DFT-r2SCAN predicts that Sc3Pd2 in P4/mmm has a bulk resistivity times mean free path along the axis where the product is largest of 120 ×10⁻¹⁶ Ω m².

DFT-r2SCAN gives K3Si(NO3)F6 in P6_3/mmc a n(O 2p) per atom summed over filled states of 4.5, an oxygen 2p band centre (filled states only, valence band top at zero) of -2.94 eV, a n(F 2p) per atom summed over filled states of 5.7 and a fluorine 2p band centre (filled states only, valence band top at zero) of -3.84 eV.

SevenNet-0 (machine-learned potential) predicts that CaLa2Hg3 in P4/mmm has a lowest q = 0 optical phonon frequency ν_opt (minus sign if imaginary) of 31.80 cm⁻¹.

PBE0 predicts that a N vacancy in sinoite (Si2N2O) (remark: v_N(+3) can rearrange into a lower defect; v_N can rearrange into a lower defect) has a metastable trap level Et − Ev (3+/2+) of 1.27 eV.

DFT-HSE06 predicts that CuSbF6 in Fm-3m has a highest spin magnetic moment among all atomic sites of 0.001 μB.

r2SCAN+rVV10 gives Gd2GeI2 in P-3m1 (for T = 600 K) a median speed of heat-carrying phonons along the highest-κ direction of 1.4 km/s and a median lifetime of heat-carrying phonons along the direction of highest thermal conductivity of 11 ps.

WC gives MgZr3O in Pm-3m a volume of 18 Å^3/atom.

DFT-r2SCAN gives the (100) PbLa2S4 surface in I-42d (remark: may be polar) a surface formation energy of 0.7 J m-2.

DFT-HSE06 predicts that SrHfO3 in R3c (on the lattice of SrTiO3) has a calculated direct gap Eg,dir of 6.184 eV. In experiments on SrHfO3 (Pnma), the band gap is 6.1 eV (film, spectroscopic ellipsometry).

DFT-r2SCAN predicts that ScMgPt in Pnma has a n(Sc 3d) per atom summed over filled states of 1.8, a Sc 3d-band center vs. EF (occupied states) of -2.33 eV, a n(Pt 5d) per atom summed over filled states of 9.2 and a Pt 5d-band center vs. EF (occupied states) of -3.73 eV.

r2SCAN+rVV10 gives Cs3La2ScSe6 in C2/m an a-axis hole mass mh,a of 0.78 m_0, a b-axis hole effective mass of 0.83 m_0 and a hole effective mass perpendicular to the ab plane of 4.3 m_0.

HSE06 with spin–orbit coupling gives Cu3SbS3 in P2_12_12_1 a Seebeck coefficient α at 900 K without doping of -407 uV/K.

DFT-r2SCAN gives the (120) surface of Cu2FeSiS4 in Pmn21 (ending in CuS over SiS and CuS) a surface formation energy of 0.5 J m-2.

r2SCAN with spin–orbit coupling gives Lu2CoB6 in Pbam a m_orb(Co) for M ∥ b of 0.049 μB.

DFT-HSE06 predicts that NaMoO3(IO3) in P2_1 has a calculated band gap Eg of 3.7 eV.

DFT-r2SCAN gives Ag5Ga4 in Immm an energy width ΔE of the hyperbolic window of 0.00 eV and an average interband ε₂ between 800 and 2500 nm of 65.

DFT-r2SCAN gives Ni2MnGa in C2/m a nearest-neighbour Ni–Ga distance of 2.48 angstrom and a nearest-neighbour Ni–Mn distance of 2.48 angstrom.

DFT-r2SCAN predicts that Ba6RhAu2Zn in R3 has a heat of formation of -0.4 eV atom⁻¹.

DFT-r2SCAN predicts that La3Al in Pm-3m has a second-order elastic constant C11 of 57.4 GPa, a second-order elastic constant C12 of 30.4 GPa and a second-order elastic constant C44 of 23.8 GPa.

DFT-r2SCAN gives Ti2NbRu3 in P4/mmm an average interband ε₂ between 800 and 2500 nm of 39.

DFT-PBEsol gives KNaSnPbBr6 in R3 an elastic stiffness coefficient c33 of 22.73 GPa, an elastic stiffness coefficient c44 of 7.74 GPa, a max. Γ phonon freq. (computed cell) of 147.9 cm⁻¹, an alloy formation enthalpy from the R3 parent compounds KNaPb2Br6 and KNaSn2Br6 of 1.065 meV atom⁻¹, a Poisson's ratio (Voigt–Reuss–Hill average) of 0.383 and a longitudinal sound velocity vl (polycrystalline) of 2.516 km/s.

r2SCAN+D4 predicts that Ag2IF·H2O in P2_1 has a volume of 16 Å^3/atom.

DFT-PBEsol gives CuZr2Sb3 in P-4m2 a compression modulus of 103 GPa.

MACE-MPA-0 (machine-learned potential) gives MgHgSn2P4 in I-4 (+1.6% uniaxial strain parallel to [001]) a lowest q = 0 optical phonon frequency ν_opt (minus sign if imaginary) of 37.31 cm⁻¹.

DFT-r2SCAN predicts that BaAuInAl2 in I4mm has a volume of 25 Å^3/atom.

DFT-r2SCAN predicts that CmSiS3 in P2_1/c has a volume of 22 Å^3/atom.

DFT-r2SCAN gives glassy Co0.89Zr0.11 (remark: a learned potential made the glass) a density of 8.572 g/cc and an energy of formation of 0.010 eV atom⁻¹.

DFT-HSE06 gives Pb4Zr3TiO12 in Cm a calculated band gap Eg of 4.0 eV.

mBJ gives B7NP6 in I-4m2 (+3% isotropic strain within the (001) plane) a CBM effective mass of 0.41 m_0.

r2SCAN+rVV10 predicts that NaLiScCl5 in C2/c has a distance to the convex hull of 38 meV atom⁻¹, an atomisation energy per atom of 3.98 eV atom⁻¹ and a density of 2.19 g/cc.

r2SCAN+rVV10 with HSE06 band edges gives Fm-3m PbS(110) on R-3m RbErO2(10-14) (remark: 4f levels left out) a band offset VBM(film) − VBM(substrate) of 1.91 eV.

r2SCAN+rVV10 predicts that C8H7KS2 in P2_1/c has a distance to the convex hull of 136 meV atom⁻¹, an atomisation energy per atom of 4.86 eV atom⁻¹ and a density of 1.52 g/cc.